PBE0@PBE gives fluorite CdF2 in Fm-3m (at 6 GPa) a calculated direct gap E_g,dir of 6.562 eV. As measured, CdF2 (Fm-3m) at ambient pressure has a smallest direct gap of 8.4 eV.

PBE with spin-orbit coupling, by independent particles and with the shift to HSE06's gap, where absorption reaches 1 per μm gives Pb3MgNb2O9 in P-3m1 (gap: HSE06, wavelength: 589, thickness: 500) an optical absorption edge (taken at α = 1 μm⁻¹, SOC included) of 3.34 eV.

a Pourbaix diagram (r2SCAN, with tabulated energies of ions and oxides) predicts that rhombohedral LaAlO3 in R-3c (pH: 7) has an aqueous decomposition free energy ΔG_pbx at 1.23 V and pH 7 of 0.10 eV/atom and a fraction of atoms, not counting oxygen and hydrogen, that pass into solution or the gas phase at pH 7 and a potential of 1.23 V of 50 %.

r2SCAN+rVV10 gives thorium osmium iodide (Th2Os2I) in P63/mmc a calculated band gap of 0.00 eV.

r2SCAN, harmonic gives Nb2Sn in Cmcm (element: Sn) a single-axis r.m.s. atomic displacement √⟨u²⟩ of Sn at T = 298 K (r2SCAN meta-GGA) of 0.066 Å.

r²SCAN gives lithium copper tantalum oxide (LiCuTa2O6) in R-3 (SL with (m, n) = (2, 2)) a directionally averaged hole effective mass (harmonic mean) of 2.491 m_0.

DD-RSH-CAM with spin-orbit coupling predicts that BrCl2PbTl in Cmcm has a calculated band gap of 3.49 eV.

LDA gives a free-standing 2D crystal of cadmium chloride (CdCl2) an electron affinity (EA) of 4.08 eV.

r2SCAN+U predicts that Fe3O4F in C2 has a mass density of 4.97 g/cm^3 and an energy relative to the most stable decomposition products of 67 meV atom⁻¹.

DD-r2SCANH gives KSiF5·H2O in Cm a minimum direct energy gap less the fundamental gap with the dielectric-dependent hybrid DD-r²SCANH of 0.00 eV.

GGA-PBEsol predicts that cesium antimonide (Cs3Sb) in P63/mmc (remark: without LO-TO splitting) has an ω_max(Γ) of 80 cm^-1.

r²SCAN predicts that Ge2MgO8Sr3 in C2/c has a mass density of 4.91 g/cm^3 and an energy of cohesion of 5.39 eV/atom.